compound & symmetry & system & method & remark & average volume per atom [Å³ per atom] & experiment \\
\hline
MoSiGe & P3$_2$12 & (0001)-plane biaxial strain: -0.75% & DFT (r2SCAN) & - & 14.0 & - \\
HfAgSi$_2$ & P4/nmm & - & DFT (PBEsol) & - & 16.2 & - \\
Tl$_2$ZrS$_3$ & P2$_1$/m & - & r2SCAN+rVV10 & - & 25.3 & volume 25.30 Å³/atom (293 K, diffraction) \\
Nb2Pd3 & Immm & - & DFT (r2SCAN) & - & 15.9 & - \\
Ba$_2$InO$_4$ & I4/mmm & - & r2SCAN+rVV10 & - & 16.7 & - \\
VCo4Si5 & P3m1 & - & DFT (r2SCAN) & - & 12.7 & - \\
U$_3$O$_6$S$_2$ & Amm2 & - & r2SCAN+U & - & 17.6 & - \\
PbSnAs$_2$ & I$\bar{4}$2d & - & DFT (LDA) & - & 27.4 & - \\
Cs$_4$Na$_2$Li$_2$TeSe$_3$ & Fmm2 & - & MS-PBEl & - & 35.1 & - \\
PtAl$_3$O$_6$H$_2$ & P$\bar{3}$m1 & - & DFT (r2SCAN) & - & 8.5 & - \\
AgCuZn4 & C2/m & -3% biaxial strain in the (100) plane & hybrid DFT (HSE06) & doubtful: it relaxed to a cell whose proportions differ from the given one's by over 8% & 14.4 & - \\
YIn & Cmcm & - & optB88-vdW & - & 27.7 & YIn (Pm-3m): volume 27.65 Å³/atom (diffraction) \\
Ni$_2$RhS$_4$ & P$\bar{1}$ & - & DFT (r2SCAN) & - & 15.3 & - \\
KB$_3$S$_5$ & P1 & uniaxial strain ∥ [010]: -2.4% & r2SCAN+D3(BJ) & - & 19.8 & - \\
Y$_6$Pd$_5$Zn & Cmmm & - & DFT (r2SCAN) & - & 21.6 & - \\
BaAg2Si2 & P4/nmm & - & DFT (r2SCAN) & - & 21.9 & - \\